DFT results

According to r2SCAN, AuPuO5 in P-1, #2 has a V/N of 14.6 Å^3/atom.
According to r2SCAN+U, NiP2TeO8 in P21/m, #11 has an energy above the convex hull of 48 meV per atom, a crystallographic density Dx of 4.30 g/cm^3 and a DFT+SOC formation energy of -1.913 eV atom⁻¹.
According to r2SCAN+rVV10, TaNi5 in F-43m, #216 (uniaxially strained by +1.2% along [111]) has a N(E) within ~0.2 eV of EF of 0.707 states/eV per atom.
At the vdW-DF2 level, wolframite NiWO4 (remark: not the ground state) shows a maximum site-projected spin moment of 1.572 μ_B. As measured, it has an ordered moment of 2.25 μB (for Ni, by neutron diffraction, on a single crystal).
At the r2SCAN level, the (010) surface of AgHg2InS4 in Cm (6.2 Å film) shows a surface energy γ of 0.25 J/m².
According to DD-r2SCANH, BeP2 in I41/a has a theoretical energy band gap of 1.66 eV.
According to r2SCAN+rVV10, a neutral carbon self-interstitial in Si8C7Ge in F-43m, #216 (64-atom supercell) has a total spin magnetic moment of the cell of 2.01 μ_B and a maximum site-projected spin moment of 0.313 μ_B.
At the r2SCAN+rVV10 with HSE06 band edges level, a chromium substitutional on antimony in rhombohedral SbI3 in R-3, #148 shows a (-/0) thermodynamic transition level above the valence band edge of 1.44 eV, a (-/0) thermodynamic transition level below the conduction band edge of 1.17 eV, a (2-/-) thermodynamic transition level above the valence band edge of 2.36 eV and a (2-/-) thermodynamic transition level below the conduction band edge of 0.25 eV.
At the r2SCAN+DMFT at 600 K with a fixed double counting, paramagnetic, with an assumed rate for phonons level, ScCo4In in F-43m, #216 (double counting: fixed, bands: r2scan, kelvin: 600) shows a DMFT resistivity at 600 K of 85 μΩ cm.
According to r2SCAN, Y2IrGa in P4/mmm has an unscreened Drude plasma frequency ħω_p of 4.83 eV, a position of the lowest plasmon resonance of 12.53 eV, a solar absorptance of an opaque sample of 44 %, a luminous transmittance of a 10 nm thick film of 29 %, a hyperbolic bandwidth of 0.00 eV and an avg. Im ε_inter for λ from 800 to 2500 nm of 30.
According to r2SCAN+rVV10, Rb4HCl3 in Cmmm, #65 has a V/N of 33.5 Å^3/atom.
According to PET-MAD-S 1.6 (machine-learned potential), BeZnS2 in Pmc21, #26 has a lowest zone-center optical phonon frequency (negative if imaginary) of 81.63 cm^-1.